Calculated properties

Ni2Ag2In5Bi [P3m1] was studied in SevenNet-0 (machine-learned potential), where its volume per atom equals 21.8 Å³/atom.
Within r²SCAN+rVV10, Y3ScO6 [Ia-3] is found to have a volume per atom of 14.0 Å³/atom.
Rh2VGa [P4/mmm] was studied in r²SCAN, where its volume per atom equals 13.6 Å³/atom.
Within r²SCAN+U, Li4V2(HPO4)3(PO4) [P1] is found to have a volume per atom of 10.1 Å³/atom.
Cs3Rb2NaCl6 [C2/m] was studied in r²SCAN+rVV10, where its volume per atom equals 35.4 Å³/atom.
Gd2GaGe [Amm2] was studied in r²SCAN, where its volume per atom equals 23.8 Å³/atom.
As measured, MgAl2O4 (Fd-3m) has a volume of 9.45 Å³/atom (diffraction). Within PET-MAD-S 1.6+D3(BJ) (machine-learned potential), MgAl2O4 spinel [Fd-3m] is found to have a volume per atom of 9.3 Å³/atom.
Within r²SCAN+D3(BJ), In2GaTe2S [P4mm] (external pressure of 2 GPa) is found to have a volume per atom of 26.9 Å³/atom.
Within r²SCAN+rVV10, C14H19N [P-1] is found to have a volume per atom of 7.7 Å³/atom.
Ca2ZnF6 [P21/c] was studied in r²SCAN, where its volume per atom equals 13.7 Å³/atom.
Y12Ni6Sn [Im-3] was studied in r²SCAN, where its volume per atom equals 24.3 Å³/atom.
HgNi2S3 [P-3m1] was studied in r²SCAN, where its volume per atom equals 16.9 Å³/atom.
Within r²SCAN, InZrS2 [R3m] is found to have a volume per atom of 23.5 Å³/atom.
Within SCAN, Hf4NiSi [I422] is found to have a volume per atom of 17.7 Å³/atom.
Sr2La2MgRu3O12 [P21/c] was studied in r²SCAN, where its volume per atom equals 12.2 Å³/atom.
Within r²SCAN, HgZn2Se3 [P42/mnm] is found to have a volume per atom of 26.1 Å³/atom.
Within HSE06+D3, CdAt2 [R-3m] (external pressure of 2 GPa) is found to have a volume per atom of 35.9 Å³/atom.
InSiAsS [R3m] was studied in r²SCAN+rVV10, where its volume per atom equals 24.6 Å³/atom.
Within r²SCAN, RbNaY2O4 [P63/mmc] is found to have a volume per atom of 15.4 Å³/atom.
Within PBEsol+SOC, AlMo [R-3m] is found to have a volume per atom of 15.3 Å³/atom.
PbSr3S4 [P4/mmm] was studied in GGA-PBEsol, where its volume per atom equals 26.5 Å³/atom.
In the lab, InBO3 (R-3c) shows a volume of 10.36 Å³/atom (296 K, diffraction). Within GGA-PBEsol, calcite-type InBO3 [R-3c] is found to have a volume per atom of 10.4 Å³/atom.
RuCoAg2Al6 [P3m1] ((10-10) in-plane biaxial strain of -3.6%) was studied in SevenNet-l3i5 (machine-learned potential), where its volume per atom equals 15.6 Å³/atom.
Experiment gives LaScO3 (Pnma) a volume of 13.31 Å³/atom (diffraction). LaScO3 [P42mc] was studied in r²SCAN, where its volume per atom equals 13.3 Å³/atom.
Within r²SCAN, ScCr2B2 [I4/mmm] is found to have a volume per atom of 10.6 Å³/atom.
Within GGA-PBEsol, LaGa2Si2 [P-3m1] is found to have a volume per atom of 21.2 Å³/atom.
LuHI [R-3m] was studied in HSE06+D3(BJ), where its volume per atom equals 20.6 Å³/atom.
CdMgSeTe [I212121] was studied in r²SCAN+D3(BJ)-ATM, where its volume per atom equals 30.4 Å³/atom.
Within HSEsol, LiSr2AgO4 [P4/mmm] (-3% uniaxial strain along [001]) is found to have a volume per atom of 13.1 Å³/atom.
Within r²SCAN, Fe6Al3VSi2 [Cmmm] is found to have a volume per atom of 11.0 Å³/atom.
In the lab, GaP (F-43m) at ambient pressure shows a volume of 20.24 Å³/atom (diffraction). wurtzite GaP [P63mc] (at 6 GPa) was studied in GFN1-xTB (tight binding), where its volume per atom equals 20.9 Å³/atom.
Within r²SCAN, YV2Si2 [I4/mmm] is found to have a volume per atom of 16.7 Å³/atom.